When Mo$_{2}$Re$_{3}$O$_{2}$N$_{8}$H$_{5}$ (Cm) is calculated with HSE06, the calculated least direct gap is 2.03 eV.
When BaSrCdAsP (Cmc2$_{1}$) is calculated with HSE06, the calculated least direct gap is 1.37 eV and the calculated band gap with spin-orbit coupling is 1.35 eV.
We ran HSE06 on AuBrF$_{2}$ (C2/m) and found that its calculated least direct gap is 2.73 eV, its calculated band gap with spin-orbit coupling is 2.65 eV and its calculated least direct gap with spin-orbit coupling is 2.73 eV.
When Ho2Te5O13 (P-1) is calculated with HSE06 (remark: 4f levels left out), the calculated least direct gap is 4.27 eV, the calculated band gap with spin-orbit coupling is 4.13 eV and the calculated least direct gap with spin-orbit coupling is 4.23 eV.
We ran HSE06 on La$_{2}$H$_{2}$TeS (P$\bar{3}$m1) and found that its calculated least direct gap is 2.50 eV, its calculated band gap with spin-orbit coupling is 2.26 eV and its calculated least direct gap with spin-orbit coupling is 2.26 eV.
When CaAlCrO$_{4}$ (Pnma) is calculated with HSE06, the calculated least direct gap is 5.14 eV.
As measured, InSb2Se4Br (C2/m) has a band gap of 1.35 eV (UV-vis diffuse reflectance). We ran G₀W₀@r²SCAN on InSb2Se4Br (C2/m) (on the r2SCAN+rVV10 structure) and found that its calculated least direct gap is 1.80 eV.
When SrCa(O2)2 (C2/m) is calculated with HSE06, the calculated least direct gap is 4.51 eV and the calculated band gap with spin-orbit coupling is 4.40 eV.
We ran HSE06 on Rb3La3US8 (R-3m, No. 166) and found that its calculated least direct gap is 2.62 eV.
When Ba2Ir7O18 (P-1) is calculated with HSE06, the calculated least direct gap is 0.79 eV.
We ran r²SCAN+rVV10 on BaHgSbH (P3m1) and found that its calculated least direct gap is 0.25 eV and its calculated band gap with spin-orbit coupling is 0.07 eV.
We ran HSE06 on Am(BF$_{4}$)$_{3}$ (P6$_{3}$/m) and found that its calculated least direct gap is 3.76 eV.